DFT results

Calculations on LaCo2GeN [Cmcm] with DFT-r2SCAN yield a cell volume per atom of 14.8 Å^3/atom. With DFT-r2SCAN, we obtain for Ir3MnZr2 [R-3m] a cell volume per atom of 16.5 Å^3/atom. Calculations on Zn3ZrY2 [C2/m] with DFT-HSE06 yield a cell volume per atom of 21.4 Å^3/atom. With DFT-r2SCAN, we obtain for Cr4CdMgSe8 [F-43m] a cell volume per atom of 22.3 Å^3/atom. With DFT-r2SCAN, we obtain for NbSc2C2N [P-3m1] a cell volume per atom of 11.7 Å^3/atom. Calculations on ScSbNi2O6 [R3] with DFT-r2SCAN (remark: not the ground state) yield a cell volume per atom of 10.8 Å^3/atom. Calculations on BiScO4 [Cmmm] (at a pressure of 4 GPa) with PET-MAD-S 1.6 (machine-learned potential) yield a cell volume per atom of 12.6 Å^3/atom. With DFT-r2SCAN, we obtain for K2Te3O7 [P-1] a cell volume per atom of 19.0 Å^3/atom. Calculations on Y4AsTe2S [P2/m] with r²SCAN+rVV10 yield a cell volume per atom of 25.7 Å^3/atom. Calculations on NpHCl5 [C2/c] with r²SCAN+rVV10 yield a cell volume per atom of 26.0 Å^3/atom. With DFT-r2SCAN, we obtain for Cs2RbAsF6 [Fm-3m] (-0.8% uniaxial strain along [110]) a cell volume per atom of 20.9 Å^3/atom. With DFT-r2SCAN, we obtain for RaSc2Se4O12 [P-1] a cell volume per atom of 16.3 Å^3/atom. Calculations on Al2PtCo [P4/mmm] with DFT-r2SCAN yield a cell volume per atom of 12.9 Å^3/atom. With r²SCAN+rVV10, we obtain for In2Be2HgCl6 [P-1] a cell volume per atom of 24.9 Å^3/atom. Calculations on SnFBr [C2/m] (at a pressure of 8 GPa) with rVV10 yield a cell volume per atom of 19.5 Å^3/atom. With DFT-r2SCAN, we obtain for palladium monogermanide [P213] (at a pressure of 15 GPa) a cell volume per atom of 14.4 Å^3/atom. In experiments on PdGe (Pnma) at ambient pressure, the volume is 15.75 Å³/atom (diffraction). With r²SCANh, we obtain for TiPoO4 [Pc] a cell volume per atom of 12.4 Å^3/atom. With DFT-r2SCAN, we obtain for Al3Ba4Si [Pmm2] a cell volume per atom of 36.7 Å^3/atom. Calculations on PuRb2O2Cl4 [C2/m] (+1.6% biaxial strain parallel to (001)) with CHGNet 0.3.0 (machine-learned potential) yield a cell volume per atom of 29.8 Å^3/atom. In the lab, unstrained PuRb2O2Cl4 (C2/m) shows a volume of 26.12 Å³/atom (100 K, diffraction). Calculations on NbPd14Sb [P4/mmm] with DFT-r2SCAN yield a cell volume per atom of 15.3 Å^3/atom. Calculations on Ta2BP [P63/mmc] with DFT-r2SCAN yield a cell volume per atom of 14.0 Å^3/atom. Calculations on La16Mg3Ni4Al [R3m] with DFT-r2SCAN yield a cell volume per atom of 29.9 Å^3/atom. With r²SCAN+D3(BJ), we obtain for UNI [P4/nmm] a cell volume per atom of 24.1 Å^3/atom. In the lab, UNI (P4/nmm) shows a volume of 24.43 Å³/atom (diffraction). Calculations on LuY2LaO6 [P3m1] (-0.5% biaxial strain parallel to (0001)) with DFT-r2SCAN yield a cell volume per atom of 14.0 Å^3/atom. With DFT-PBEsol, we obtain for Zn3BeS4 [P-43m] a cell volume per atom of 17.9 Å^3/atom. With DFT-r2SCAN, we obtain for La3RhIr [C2/m] a cell volume per atom of 30.0 Å^3/atom. Calculations on NaKCs2OI2 [Immm] (+1.2% biaxial strain parallel to (001)) with DFT-r2SCAN yield a cell volume per atom of 38.8 Å^3/atom. Calculations on Mo2WAl [P4/mmm] with DFT-r2SCAN yield a cell volume per atom of 15.5 Å^3/atom. With SCAN+rVV10, we obtain for BaCsP [F-43m] a cell volume per atom of 41.1 Å^3/atom. With vdW-DF2, we obtain for cesium diuranate [C2/m] (+0.75% biaxial strain parallel to (001)) a cell volume per atom of 21.4 Å^3/atom. Calculations on K6FeF12 [R-3] with r²SCAN+U yield a cell volume per atom of 18.3 Å^3/atom. With DFT-r2SCAN, we obtain for Zn11RuLa [C2/m] a cell volume per atom of 15.8 Å^3/atom.